HSE06 run on UCs3F7 [Cm] finished: computed band gap = 3.69 eV
r2SCAN+U run on Rb2KCeCl6 [P21/c] finished: magnetisation = 0.034 T
r2SCAN run on IrMg5 [C2/m] finished: mean Bader charge (Mg) = 1.00 e, mean Bader charge (Ir) = -4.87 e
DD-RSH-CAM run on ordered Hf0.5Zr0.5O2 [Cmmm], Ta on the Zr site finished: transition level above valence band (+1/0) = 5.00 eV, transition level below conduction band (+1/0) = 1.45 eV, transition level above valence band (0/-1) = 5.73 eV, transition level below conduction band (0/-1) = 0.71 eV
r2SCAN run on Au3Mg2 [I4/mmm] finished: absorption of a small sphere in water (400 to 700 nm) = 19 μm²/μm³, absorption of a small sphere in water (700 to 1350 nm) = 2.4 μm²/μm³
PBEsol run on Cu2Pd3W [P4/mmm], Cr on the W site, on 1 of 4 sublattice sites (remark: doubtful) finished: net spin moment of the cell = 1.553 μB
r2SCAN run on Sc2PdCuAl4 [Amm2] finished: states at the Fermi level = 0.30 per eV per atom
SCAN run on W3NbS4Se4 [P-6m2], neutral W-on-Se antisite defect (site 2 of 2), simulation box of 36 atoms finished: density of states within about 0.4 eV of the Fermi level = 0.275 states/eV per atom
r2SCAN run on Zn2Ag2Mg [C2/m] finished: elastic constant (C46) = 1.1 GPa
r2SCAN run on ordered GeS0.25Se0.25Te0.5 [R-3m], at p = 1.5 GPa finished: lowest optical phonon at the zone centre (negative if imaginary) = -128.2 cm⁻¹
r2SCAN run on Mg2AlO5B [Pbam], spin-unpolarized finished: shear modulus = 96.8 GPa, Young's modulus = 245 GPa
HSE06 run on zinc-blende Si0.5Ge0.5, Sb–vacancy defect pair (Sb_Si–v_Si), modeled as an ordered alloy (remark: Sb_Si–v_Si(-1) can rearrange into a lower defect; Sb_Si–v_Si(-2) can rearrange into a lower defect; Sb_Si–v_Si can rearrange into a lower defect) finished: transition level above valence band (-1/-2) = 0.77 eV, transition level below conduction band (-1/-2) = 0.32 eV
r2SCAN+rVV10 run on InSbSe3 [Cmc21] finished: quadrupole coupling size (Sb) = 65.6 MHz, highest NQR line (Sb) = 19.3 MHz
HSE06 run on NbB2 [P63/mmc] finished: density of states within about 0.4 eV of the Fermi level = 0.096 states/eV per atom
r2SCAN+rVV10 run on Y4SbTe3 [Cmmm] finished: formation energy = -1.54 eV/atom
r2SCAN+rVV10 run on Sn2ZrCl8 [C2/m] finished: electron mass (at 27° from [101]) = 0.54 m_e, electron mass (at 9° from [10−1]) = 3.5 m_e, electron mass (along b) = 3.8 m_e
r2SCAN+rVV10 run on HgTlCl3 [Pnma] finished: bulk modulus = 21 GPa
HSE06 run on K2Be(SeO4)2·2H2O [P21/c] finished: computed least direct gap = 6.01 eV, computed band gap with spin-orbit coupling = 6.01 eV
r2SCAN run on ordered Sc5As1.5P1.5 [P-62m] finished: electrons per atom (filled shells, P 3p) = 4.0, band centre from the Fermi level (filled shells, P 3p) = -3.81 eV
r2SCAN run on AlCo2FeC [P4/mmm] finished: magnetic moment = 0.00 μB/atom
HSE12 run on GaZnAgTe3(010) surface [Cm], 8.7 Å thick layer finished: computed band gap = 2.44 eV
r2SCAN run on Cr2Hf2C3 [C2/m] finished: bulk modulus = 194 GPa
r2SCAN+rVV10 shifted to the HSE06 gap run on vacancy-ordered double perovskite TiK2Cl6 finished: onset of direct absorption at 10 per μm = 3.76 eV, direct absorption at 589 nm = 0.00 per μm, efficiency of an ideal solar cell 0.5 μm thick by direct absorption = 1.2 %
HSE06 run on PuPaTh2Se4 [P2/m] finished: computed band gap = 0.00 eV
r2SCAN+rVV10 run on Bi2CdS4 [C2/m] finished: shear modulus = 18.0 GPa, Young's modulus = 47.1 GPa, Poisson ratio = 0.31, density = 6.41 g/cm³, hydrostatic bulk modulus = 40.2 GPa, universal anisotropy index = 2.3
r2SCAN+rVV10 run on C10H24Br6Ga2P2 [P-1] finished: formation energy = -0.35 eV/atom
r2SCAN + SOC run on Co3Mn [P4/mmm] finished: spin magnetisation = 2.31 T [expt.: Co0.75Mn0.25 (alloy, Fm-3m): saturation moment per atom 0.5 μB (magnetisation)]
r2SCAN+rVV10 with HSE06 band edges run on Sr2CaP2 [Ibam], P vacancy finished: transition level above valence band (+2/+1) = 0.75 eV, transition level below conduction band (+2/+1) = 1.21 eV, transition level above valence band (+1/0) = 1.56 eV, transition level below conduction band (+1/0) = 0.41 eV
rev-vdW-DF2 run on Ba2SbTaO6 [R-3], at 6 GPa finished: computed band gap = 1.90 eV
r2SCAN+rVV10 run on FrBrCl2 [R-3m] finished: mean Bader charge (Fr) = 0.89 e, mean Bader charge (Br) = 0.10 e, mean Bader charge (Cl) = -0.50 e
r2SCAN run on Au2Pd6Mg [P42/mnm] finished: interband ε2 (3 eV) = 10, interband ε2 (5 eV) = 5.1
r2SCAN run on RuMgY2C [P4/mmm] finished: elastic constant (C11) = 206 GPa, elastic constant (C12) = 18.2 GPa, elastic constant (C13) = 48.1 GPa, elastic constant (C33) = 348 GPa, elastic constant (C44) = 55.3 GPa, elastic constant (C66) = 31.1 GPa